Computed values

[PBE] lithium aluminum silicide Li7AlSi2 in #11: formation enthalpy = -0.3 eV per atom
[PET-OMat-S (machine-learned potential)] Nb3Al (triniobium aluminide) in #71: formation enthalpy = -0.1 eV per atom [measured: Nb3Al (Pm-3n): formation enthalpy -77 kJ/mol (powder, 298 K, Knudsen effusion vapour pressure)]
[r2SCAN] radium osmium oxide Ra2OsO5 in #123: formation enthalpy = -2.1 eV per atom
[HSE06] WTeO6 in #14: formation enthalpy = -1.4 eV per atom